Task: estimate the M11 result for indium-site aluminum (Al_In) in ordered CuIn0.5Ga0.5Te2 (I-42m, no. 121) (1 in 4).
Answer: calculated width of the largest electronic gap close to EF 4.771 eV and calculated HOMO-LUMO energy gap ΔEHL 4.771 eV
Experiment gives CuIn0.5Ga0.5Te2 (alloy, I-42d) a band gap of 1.27 eV (film, optical absorption).